{"formula": "TbTmH2Br4", "sg": "P-6m2", "xc": "r²SCAN+rVV10", "remark": "4f levels left out", "formation energy relative to the convex hull [meV atom⁻¹]": 2, "theoretical density [g/cm^3]": 6.23}
{"formula": "Ag2Na2PuTe4", "sg": "C2/m, No. 12", "xc": "r²SCAN+rVV10", "electronic density of states at the Fermi level N(E_F) [per eV per atom]": 0.30}
{"formula": "LaY3", "sg": "P6_3/mmc, No. 194", "xc": "DFT (r2SCAN)", "lanthanum 5d density of states at the Fermi energy per eV per lanthanum atom": 0.92, "lanthanum 4f density of states at the Fermi energy per eV per lanthanum atom": 0.082, "yttrium 4d density of states at the Fermi energy per eV per yttrium atom": 0.75}
{"formula": "Ru5Si4Ta", "sg": "P4/mmm, No. 123", "case": "+0.75% biaxial strain in the (110) plane", "xc": "SevenNet-0 (machine-learned potential)", "volume [A^3/atom]": 13.4}
{"formula": "Ca2LiAuIn4", "sg": "Amm2", "case": "on the lattice of Sr2LiAuIn4", "xc": "AM05", "calculated bandgap energy [eV]": 0.00}
{"formula": "O9P2Sb2Tl2", "sg": "P2_12_12, No. 18", "case": "(001) facet", "xc": "DFT (r2SCAN)", "surface energy per unit area [J/m2]": 0.30}
{"formula": "BaS4Y2", "sg": "Pnma, No. 62", "case": "Ba 3d5/2 core level", "xc": "hybrid DFT (HSE06)", "E_B referred to the valence-band maximum (VBM) [eV]": 774.59}
{"formula": "Ca2MgZn3In4", "sg": "P-4m2", "xc": "DFT (r2SCAN)", "electronic density of states at the Fermi level N(E_F) [per eV per atom]": 0.38}
{"formula": "ordered PdTe0.5Se1.5", "sg": "C2/m, No. 12", "xc": "r²SCAN+rVV10", "electron affinity of the monolayer [eV]": 4.84, "layer thickness between outermost atomic planes [angstrom]": 3.20, "interlayer distance in the bulk crystal [angstrom]": 4.96, "minimum interlayer atom–atom distance [angstrom]": 3.15}
{"formula": "Hg2P2Se6", "sg": "C2/c, No. 15", "xc": "r²SCAN+rVV10", "shortest P–Se distance [angstrom]": 2.17, "shortest Hg–Se distance [angstrom]": 2.60}
{"formula": "Ba2Fe2O5", "sg": "P4/mmm", "xc": "r²SCAN+U", "principal component of the electric field gradient at the iron site [×10²¹ V/m²]": 5.78, "(V_xx − V_yy)/V_zz at the Fe site": 0.00}
{"formula": "CoNi2B", "sg": "Cmcm", "xc": "DFT (r2SCAN)", "cobalt 3d density of states at the Fermi energy per eV per cobalt atom": 1.02, "nickel 3d density of states at the Fermi energy per eV per nickel atom": 0.64, "boron 2p density of states at the Fermi energy per eV per boron atom": 0.19}
{"formula": "AlAs2In2Sb", "sg": "P-3m1, No. 164", "case": "on the lattice of In2AlP2Sb", "xc": "optB88-vdW", "density of states N(E) averaged over approximately E_F ± 0.2 eV [states/eV per atom]": 0.465}
{"formula": "AcFO4W", "sg": "C2/m, No. 12", "xc": "DFT (r2SCAN)", "average QTAIM atomic volume of Ac [Å^3]": 21.6, "average QTAIM atomic volume of W [Å^3]": 12.0, "average QTAIM atomic volume of O [Å^3]": 19.0, "average QTAIM atomic volume of F [Å^3]": 18.6}
{"formula": "CoNiSi2Y", "sg": "I-4m2, No. 119", "xc": "DFT (r2SCAN)", "calculated bandgap energy [eV]": 0.00}
{"formula": "Au4BiCs4In", "sg": "I-4, No. 82", "xc": "HSEsol", "calculated E_g^dir [eV]": 0.62, "calculated band gap in the presence of spin-orbit coupling [eV]": 0.10, "theoretical density [g/cm^3]": 6.96, "energy relative to competing phases [meV atom⁻¹]": 137}
{"formula": "ErP", "sg": "Fm-3m", "xc": "r²SCAN + SOC", "remark": "The undoped crystal's own electrons and holes change the coefficient by 10 μV/K or more up to 10²⁰ per cm³ at 300 K, up to 10²¹ at 600 K and up to 10²¹ at 900 K, and the second set's often at heavier doping and lower temperature too. Those values, of which some even have their sign reversed, hang on the overlap, and on giving electrons and holes the same relaxation time. r2SCAN can close a real gap. In the DFT code and without spin-orbit coupling, HSE06 gives these bands no gap", "S (undoped, τ ∝ 1/DOS, 300 K) [uV/K]": -5, "S (undoped, τ ∝ 1/DOS, 600 K) [uV/K]": -10, "S (undoped, τ ∝ 1/DOS, 900 K) [uV/K]": -15}
{"formula": "CaHPO4·2H2O", "sg": "Cc", "xc": "r²SCAN+rVV10 and r²SCAN", "Froehlich coupling parameter of the electron polaron": 2.54, "E_b (electron polaron) [meV]": 184, "electron effective mass including polaronic renormalisation [mₑ]": 0.84, "hole Fröhlich parameter α_h": 12.7, "average longitudinal optical (LO) phonon energy [meV]": 70}
{"formula": "Cu4S3O", "sg": "I-42m", "case": "at 2.5 GPa", "xc": "hybrid DFT (HSE06)", "remark": "without LO-TO splitting", "highest Γ-point phonon frequency [cm-1]": 418}
{"formula": "MoO6Sr2V", "sg": "Cmmm, No. 65", "xc": "r²SCAN+U", "formation energy relative to the convex hull [meV atom⁻¹]": 16, "theoretical density [g/cm^3]": 5.70}
{"formula": "Au2Cu3Zn3", "sg": "Pmmm, No. 47", "xc": "DFT (r2SCAN)", "elastic tensor component C44 [GPa]": 64.6, "elastic tensor component C55 [GPa]": 62.8, "elastic tensor component C66 [GPa]": 54.6}
{"formula": "m-O2Zr", "case": "F in an interstitial position (F_i)", "xc": "hybrid DFT (HSE06)", "remark": "the host may rearrange around F_i(0); F_i can rearrange into a lower defect", "(0/-1) acceptor level above the valence band [eV]": 1.30, "(0/-1) acceptor level below the conduction band [eV]": 3.91}
{"formula": "a-Sc2O3", "case": "Si-on-Sc substitution (SiSc), mean over sites", "xc": "DFT (r2SCAN)", "remark": "the same calculation in HSE06 failed its lab check; a learned potential made the glass", "(+1/0) donor level above the valence band [eV]": 4.00, "(0/-1) acceptor level above the valence band [eV]": 3.79, "(+1/-1) transition level above the valence band [eV]": 3.89}
{"formula": "Fe3Pt", "sg": "R-3m, No. 166", "xc": "SOGGA", "volume [A^3/atom]": 12.5, "experiment": "Fe3Pt (Pm-3m): volume = 14.49 Å³/atom (diffraction)"}